Simulation summary

compound	space group	system	functional	result	experiment
VO(OH)	Pc	-	r²SCAN+U	spin polarisation of a current along its best direction 0.0 %; largest altermagnetic splitting 0.00 eV; mean altermagnetic splitting 0.000 eV; lead of the best altermagnetic order over the best other -34.6 meV per magnetic atom	-
Cs2AgCdCl6	I4/mmm	-	r²SCAN	formation energy -1.54 eV per atom	-
CsCl-type YRh	-	-	GGA-PBE	bulk modulus 109 GPa	-
LiPtIn<sub>2</sub>	Fm-3m, cubic	(111)-oriented surface	r²SCAN	work function 3.50 eV	-
Be-doped GaP (10^19 cm⁻³) grown at 1000 °C with an anion share of 0.5	-	-	HSE (33% exact exchange) defect energies in mass action	log10 of the holes per cm³ 19.00; log10 of the compensating charge per cm³ 16.66; supersaturation -0.192 eV	-
gallium oxychloride	Pca2<sub>1</sub>, orthorhombic	-	HSE	calculated least direct gap 4.37 eV	-
ScAgSe<sub>2</sub>	P-3m1, trigonal	-	GLLB-SC	calculated smallest direct gap 2.099 eV	-
Sr2YSbO6	Fm-3m	-	r²SCANh	formation energy -2.90 eV per atom	-
PbZrS2	P63/mmc	-	r²SCAN	density 6.00 g/cm³; energy above competing phases 14 meV/atom; cohesive energy 4.94 eV/atom; states at Fermi level 0.50 per eV per atom	-
T′-La<sub>2</sub>PdO<sub>4</sub>	I4/mmm, tetragonal	-	r²SCAN+rVV10	volume 14.7 Å³ per atom	volume = 14.82 Å³/atom (diffraction)
Ti2NbCN2	I4/mmm	-	GGA-PBEsol	bulk modulus 304 GPa	-
barium tetrafluorostannate	P4/nmm, tetragonal	-	HSE	calculated least direct gap 4.62 eV	-
MgTlBiH	P4/nmm	-	anisotropic Eliashberg theory in PBEsol	superconducting temperature by anisotropic Eliashberg theory 3.2 K	-
Na<sub>2</sub>Ca<sub>2</sub>NCl<sub>3</sub>	R-3m, rhombohedral	-	r²SCAN	shear modulus 29.7 GPa; Young's modulus 73 GPa	-
Ba2PbBrCl5	Cm	-	HSE	calculated band gap 4.29 eV	-
GaBP<sub>2</sub>	P-4m2, tetragonal	-	PET-OMAD-S (machine-learned potential)	volume 15.4 Å³ per atom	-